First-principles data

ZrCu2Ga [Fm-3m], -0.75% uniaxial strain along [111] by optB88-vdW → calculated band gap 0.00 eV
amorphous Hf69Sr23Zr8 oxynitride with 23% N by r2SCAN (remark: a learned potential made the glass) → static dielectric constant 19.374
hexagonal S4 Sb3 [P63/m] by r2SCAN → formation energy -0.07 eV per atom
rhombohedral Bi3 Ca1 O6 [R-3] by r2SCAN+rVV10 → formation energy -1.62 eV per atom
tetragonal Ag1 Cr2 O8 Sc1 [I-4m2] by r2SCAN → powder d 55.9 pm/V, largest d with pump and harmonic polarised alike 76.3 pm/V, Miller ratio 0.512 pm/V
monoclinic Mn1 S4 Sc2 [C2/m], 300 K by r2SCAN → frequency below which heat is carried (50%) 66 cm-1, frequency below which heat is carried (90%) 224 cm-1
AgHS [C2/m], F substituting for S, 1 in 16 by SevenNet-l3i5 (machine-learned potential) → substitution energy -1.74 eV
triclinic Mn1 O1 S3 Sr2 [P1] by r2SCAN → calculated band gap 1.78 eV
YOS [Cmce], at 600 K by r2SCAN → median speed (heat carriers along the worst direction) 3.0 km/s, median lifetime (heat carriers along the worst direction) 5.0 ps
tetragonal ordered W0.4Mo0.6(110) surface [I4/mmm], film 4.4 angstroms in thickness by HSE06 → calculated band gap 0.00 eV
hexagonal Al1 La1 Pd2 [P63/mmc] by PBEsol → density of states within about 0.2 eV of the Fermi level 0.531 states/eV per atom, shear modulus (Hill average) 35.39 GPa, Young's modulus (Hill average) 94.35 GPa, elastic constant C11 164.7 GPa, elastic constant C12 82.39 GPa, elastic constant C13 64.32 GPa
rhombohedral Cl6 K2 Sn1 Sr1 [R3] by r2SCAN+rVV10 → electron density of states mass 2.3 m_e, effective density of conduction states at 300 K 8.9e+19 per cm³, distance to the next conduction band 0.35 eV, hole mass 3.0 m_e, hole density of states mass 3.0 m_e, effective density of valence states at 300 K 1.3e+20 per cm³
monoclinic C6H10BF4N3O2 [P21] by r2SCAN+rVV10 → volume 8.3 Å³ per atom; vs lab value: volume = 8.96 Å³/atom (293 K, diffraction)
Ca2FeRuB2 [P-4m2] by r2SCAN+rVV10 → plasma frequency 2.57 eV, rms Fermi velocity 3.83 ×10⁵ m/s, resistivity times mean free path 30.6 ×10⁻¹⁶ Ω m², lowest plasma frequency 0.88 eV, highest plasma frequency 3.09 eV, resistivity times mean free path along best axis 21.6 ×10⁻¹⁶ Ω m²
tetragonal Ba3 Lu2 O6 [I4/mmm] by r2SCAN-L → hole mass (harmonic mean over directions) 1.547 m_e
triclinic Al1 Cu5 Pd4 [P-1] by r2SCAN → mean Bader basin volume (Pd) 16.7 Å³, mean Bader basin volume (Cu) 11.5 Å³, mean Bader basin volume (Al) 6.2 Å³